DFT results

Q: What does DFT (r2SCAN) give for tetragonal molybdenum monoboride?
A: The modulus of elasticity in shear is 217 GPa, the modulus of elasticity is 533 GPa, the ν is 0.23, the mass density is 8.61 g/cm3, the bulk modulus of elasticity is 326 GPa and the Ranganathan–Ostoja-Starzewski anisotropy index is 0.06.
In the lab, it shows a Young's modulus of 345 GPa (α, 298 K), a density of 8.77 g/cm³ (α, tetragonal, theoretical density) and a bulk modulus of 311 GPa (powder, angle-dispersive X-ray diffraction in a diamond anvil cell).

Task: estimate the DFT (r2SCAN) result for Au2InSn3 in Ibam.
Answer: product of resistivity and electron mean free path along the least favourable axis 15.7 ×10⁻¹⁶ Ω m²

Task: estimate the r2SCAN+rVV10 result for Tl(0001) on Ta-terminated TaN(0001) (tungsten carbide structure).
Answer: work of separation 2.34 J/m^2, Wad (capped at 2γ_metal) 0.94 J/m^2, Young–Dupré contact angle 0 degrees and equilibrium interface separation deq 2.55 Å

Task: estimate the MS2 result for Al5CoIr4 in P4/mmm (under biaxial strain of +2.4% in the (001) plane).
Answer: computed bandgap energy 0.0 eV

Q: What does rVV10 give for a neutral Sb monovacancy (V(Sb)) in AlSbSe4 in C2/m (36-site supercell)?
A: The average DOS within approximately ±0.4 eV of the Fermi level is 0.288 states/eV per atom.

Task: estimate the DFT (r2SCAN) result for AuPd6Ti in P4/mmm.
Answer: hyperbolic window width 0.00 eV and average interband ε₂ between 800 and 2500 nm 44

Task: estimate the DFT (LDA) result for As4Au4Y3 in Immm.
Answer: computed bandgap energy 0.0 eV

Q: What does DFT (r2SCAN) give for Sr4GeSi3 in Pmm2?
A: The Ge-site Vzz is -10.5 ×10²¹ V/m², the electric field gradient asymmetry η at the germanium nucleus is 0.73, the magnitude of CQ(Ge) is 49.7 MHz and the maximum germanium nuclear quadrupole resonance (NQR) frequency is 7.92 MHz.

Task: estimate the DFT (LDA) result for a (10-10) slab of Ag35La in P-6m2.
Answer: γ_surf 1.1 J/m^2

Q: What does DFT (r2SCAN) give for OPtTi3 in I4/mcm?
A: The product of resistivity and electron mean free path along the least favourable axis is 20.1 ×10⁻¹⁶ Ω m² and the spin polarisation of the current is 1 %.

Task: estimate the DFT (r2SCAN) result for Al2Au2Ce in P4/nmm.
Answer: root mean square atomic displacement (Ce, ∥ c, 298 K) 0.090 Å, Ce RMS displacement ⊥ c at 298 K 0.084 Å, root mean square atomic displacement (Au, ∥ c, 298 K) 0.095 Å, Au RMS displacement ⊥ c at 298 K 0.095 Å, root mean square atomic displacement (Al, ∥ c, 298 K) 0.093 Å and Al RMS displacement ⊥ c at 298 K 0.095 Å

Task: estimate the DFT (r2SCAN) result for Ir3V in Pmmn.
Answer: Fermi-level DOS projected onto V 3d orbitals (per eV per V atom) 0.58 and Fermi-level DOS projected onto Ir 5d orbitals (per eV per Ir atom) 0.51

Task: estimate the DFT (r2SCAN) result for Mn6Ru6Ga3Ge in R-3m.
Answer: volume per atom 13 Å3/atom

Task: estimate the strained cells' levels (r2SCAN, without spin-orbit coupling) result for Na6LaSb3 in R-3m (temperature: 900, bands: hse06, carriers: electrons, doping: 19).
Answer: CBM deformation potential E_def 1.2 eV

Task: estimate the hybrid DFT (HSE06) result for Ag2S3SeSiSr in P1 (constrained to the BaAg2SiS3Se lattice) (remark: doubtful; without LO-TO splitting).
Answer: maximum zone-center phonon frequency (no LO-TO splitting) 513 cm-1

Q: What does DFT (r2SCAN) give for Cu3Sr2Zn5 in P-4m2?
A: The hyperbolic window width is 0.00 eV and the average interband ε₂ between 800 and 2500 nm is 47.

Task: estimate the DFT (r2SCAN) result for Co2NiTi3 in P-3m1.
Answer: free-carrier plasma frequency 3.33 eV, root-mean-square Fermi velocity 2.92 ×10⁵ m/s, λ × ρ0 14.0 ×10⁻¹⁶ Ω m², plasma frequency along the direction where it is lowest 3.29 eV, maximum plasma frequency 3.41 eV and resistivity × MFP along the best axis 13.1 ×10⁻¹⁶ Ω m²

Q: What does hybrid DFT (HSE06) give for Li4MnPu3Se8 in R-3m?
A: The computed Eg (one spin channel) is 3.10 eV.

Task: estimate the DFT-PBEsol result for Mg4Zn3CdSe8 in C2.
Answer: formation energy -0.9 eV atom⁻¹

Task: estimate the r2SCAN+rVV10 result for a MgAl2O4(100) [Fd-3m]/ZnGa2O4(100) [Fd-3m] stack, coincidence cell 2.
Answer: shortest nearest-neighbor distance across the interface 1.90 Å

Q: What does DFT (r2SCAN) give for HfTiMn2 in P4/mmm?
A: The real permittivity ε′ at 633 nm is 1.9 and the absorptive part ε2 of the complex permittivity for 633 nm light is 8.5.

Task: estimate the DFT (r2SCAN) result for ZrAgInSn in Pmmm.
Answer: unscreened plasma energy of the conduction electrons 5.17 eV, smallest eigenvalue of the unscreened plasma frequency tensor 4.75 eV, first (lowest) plasmon energy 13.22 eV, solar-weighted absorptance of an optically thick sample 43 %, luminous transmittance T_lum for a 10 nm thin film 19 % and hyperbolic window width 0.00 eV

Q: What does DFT (r2SCAN) give for S4Y6Zn in Cmcm?
A: The reflectivity for light of wavelength 450 nm is 33 %, the reflectivity for light of wavelength 550 nm is 50 %, the reflectivity for light of wavelength 633 nm is 59 % and the reflectivity for light of wavelength 650 nm is 59 %.

Task: estimate the DFT (r2SCAN) result for Au(BF4)F in P4/n.
Answer: 16 component of the elastic stiffness tensor in Voigt notation 8.9 GPa